Calculated properties

With r2SCAN, we obtain for AgMg2NpO6 (No. 146) a mn* parallel to the (001) plane of 27 mₑ.
Calculations on AlSb (F-43m) (-1.2% biaxial strain in the (001) plane) with DD-RSH-CAM yield a calculated minimum direct energy gap of 2.079 eV. When unstrained AlSb (zincblende, F-43m) is measured, the smallest direct gap is 2.2 eV (300 K).
With r²SCAN+rVV10, we obtain for BaGd2Se4 (No. 62) (at 300 K) a grain-interior phonon thermal conductivity parallel to a at 100 nm grain size of 1.0 W/(m·K), a lattice contribution to the thermal conductivity along b within one grain of size 100 nm of 2.6 W/(m·K) and a c-axis κph within one 100 nm crystallite of 1.2 W/(m·K).
With r²SCAN+D3(BJ), we obtain for a 2D sheet of stibnite (antimony trisulfide) (1 layer) an energy of cleavage of 0.47 J m-2.
With r²SCAN with HSE06 band edges, we obtain for interstitial O in BaMgO2 (No. 63) (remark: further charges may be stable) a transition level ε(0/-) measured from the VBM of 2.74 eV, a transition level ε(0/-) measured down from the CBM of 1.95 eV, a transition level ε(-/2-) measured from the VBM of 3.34 eV and a transition level ε(-/2-) measured down from the CBM of 1.35 eV.
Calculations on ScMoN3 (No. 63) (on the lattice of YMoN3) with PBEsol yield a calculated band gap of 0.53 eV.
With HSE06, we obtain for Ga on Si's site next to Si on C's site in 4H-SiC (P63mc) (remark: Ga_Si–Si_C(+5) can rearrange into a lower defect; Ga_Si–Si_C(+5) may not be converged; Ga_Si–Si_C(+1) can rearrange into a lower defect; Ga_Si–Si_C can rearrange into a lower defect) a transition level ε(5+/+) measured from the VBM of 0.03 eV and a transition level ε(5+/+) measured down from the CBM of 3.11 eV.
Calculations on ErAs(100) with a hexagonal Co(10-10) overlayer with r²SCAN+rVV10 yield a W_sep of 2.52 J m-2, a shortest distance across the interface of 2.29 angstrom and a contact potential across the interface of 0.72 eV.
With HSE06, we obtain for thallium tin trichloride (No. 63) a calculated smallest direct band-gap energy Eg,dir of 2.90 eV, a calculated electronic band gap Eg with SOC included of 2.48 eV and a calculated lowest direct energy gap with spin–orbit effects of 2.79 eV.
Calculations on Sr2ZnBi2 (No. 36) with SOGGA11 yield a mean atomic volume of 36.2 Å³/atom.
With r²SCAN with HSE06 band edges, we obtain for 6H-SiC(0001) contacted by Zr3Ir (remark: this method failed its lab check) a barrier height ΦBn of 0.59 eV and a barrier height ΦBp of 2.32 eV.
With r2SCAN, we obtain for Nb2Pd3Cu (No. 123) an enthalpy of formation of -0.26 eV per atom.
With HSE06, we obtain for Co hopping between interstitial positions in rock-salt magnesium oxide (1+ charge state, unpaired electrons: 2) (remark: this method missed its lab check) an E_mig for diffusion in three dimensions of 0.29 eV.
Calculations on ordered Hg0.5Zn0.5S (No. 115) (at 300 K) with r2SCAN yield a phonon frequency below which 50% of the heat is carried for a grain size of 100 nm of 69 cm-1 and a phonon frequency below which 90% of the heat is carried for a grain size of 100 nm of 140 cm-1.
With r2SCAN, we obtain for BaZrO3 (R-3) a calculated band gap of 4.95 eV. Experimentally, BaZrO3 (Pm-3m) has a band gap of 5.02 eV (powder, diffuse reflectance).
Calculations on HgNp2I6 (No. 162) with HSE06 yield a calculated smallest direct band-gap energy Eg,dir of 2.47 eV.
Calculations on a Fe interstitial defect in rhombohedral yttrium oxyfluoride with r²SCAN with HSE06 band edges (remark: further charges may be stable) yield a zero-phonon line energy E_ZPL for capture of an electron by the defect with charge +2 of 3.97 eV, a lattice reorganization energy λ (e⁻ capture, initial q = +2) of 1.01 eV, an average phonon energy for electron capture in charge state +2 of 55 meV, a lower bound on the HR factor for electron capture at charge +2 of 18.4, a classical NMP barrier (e⁻ capture, initial charge state +2) of 2.18 eV and an emission maximum assuming radiative electron capture by a center of charge +2 of 2.96 eV.
With r²SCAN with HSE06 band edges, we obtain for a vacancy on the O sublattice in Sr7Hf(BO3)6 (No. 148) (site 18f at 0.01 0.74 0.8, in the growth that favours it most) a charge-state +2 formation energy (EF at the VB maximum) of -4.42 eV, a charge-state +1 formation energy (EF at the VB maximum) of -1.45 eV, a charge-state 0 formation energy (EF at the VB maximum) of 2.09 eV, a charge-state -1 formation energy (EF at the VB maximum) of 7.82 eV and a charge-state -2 formation energy (EF at the VB maximum) of 14.03 eV.
With r²SCAN+rVV10, we obtain for Ag2ZnSiS4(010) with an In(001) overlayer a shortest distance across the interface of 2.70 angstrom and an interface dipole potential step ΔV of -0.809 eV.
Calculations on Sr2TmMoO6 (No. 12) with r²SCAN+U yield a CB effective mass me* at 4° from the a* direction of 0.75 mₑ, an electron effective mass at 4° from the c axis of 1.4 mₑ and an electron mass parallel to the b-axis of 1.4 mₑ.
Calculations on MoFeP (No. 62) with r2SCAN yield a TCW of 126 K.
Calculations on Ni3Ge2 (No. 187) with the learned potential PET-OMATPES, at its own relaxed structure and not DFT's yield an equilibrium volume predicted by a machine-learned interatomic potential of 12.74 Å³/atom, a ML-potential energy of formation for structures optimised with the same potential of -0.226 eV per atom and a machine-learned force field energy above the hull of competing phases at MLFF-optimised geometries of 42 meV per atom.
Calculations on n-type conduction in magnesium triflate (No. 148) with r²SCAN+SOC yield a peak τ-scaled power factor σS²/τ at 300 K of 5.1 ×10¹⁰ W/(m K² s), a peak τ-scaled power factor σS²/τ at 600 K of 11 ×10¹⁰ W/(m K² s) and a peak τ-scaled power factor σS²/τ at 900 K of 16 ×10¹⁰ W/(m K² s).
With r²SCAN+SOC, we obtain for CaAs2 (No. 11) (remark: The undoped crystal's own electrons and holes change the coefficient by 10 μV/K or more up to 10¹⁹ per cm³ at 300 K, up to 10¹⁹ at 600 K and up to 10²⁰ at 900 K, and the second set's often at heavier doping and lower temperature too. Those values, of which some even have their sign reversed, hang on the overlap, and on giving electrons and holes the same relaxation time. r2SCAN can close a real gap) a thermoelectric power of the undoped crystal at 600 K of -28 μV/K and a thermoelectric power of the undoped crystal at 900 K of -40 μV/K.
Calculations on RbBa2TaO5 (Immm) with TASK yield a calculated band gap of 4.60 eV.
With r2SCAN, we obtain for La8RhGa2 (No. 12) a bulk modulus K of 37 GPa.
Calculations on NdCo9Ga4 (No. 140) (double counting: fixed, bands: r2scan, kelvin: 300) with r²SCAN+DMFT at 300 K with a fixed double counting (remark: 4f levels left out) yield a share of the density of states projected onto magnetic ions at the poorer gap edge in dynamical mean-field theory (0 if there is no gap or a wide band sets it) of 0.00 %.
With PBEsol, we obtain for RuIrPbO6 (P312) (at 8 GPa) (remark: without LO-TO splitting) a maximum zone-center phonon frequency (no LO-TO splitting) of 621 cm-1.
With r²SCAN+rVV10, we obtain for CdSeO3·H2O (No. 62) a bulk modulus K of 31 GPa.
Calculations on MnSnSb (No. 69) with r2SCAN yield a first-neighbor distance r(Mn–Sb) of 2.86 angstrom and a first-neighbor distance r(Mn–Sn) of 2.94 angstrom.
With r2SCAN, we obtain for B2 RhGa(1 1 1) (half a layer of Ga termination above Rh) an azimuthally averaged tensile surface stress of 1.8 N/m.
With r²SCAN+rVV10, we obtain for Gd(NO3)(OH)2 (P21) a gravimetric heat capacity at constant volume (298 K) of 0.531 J/g·K.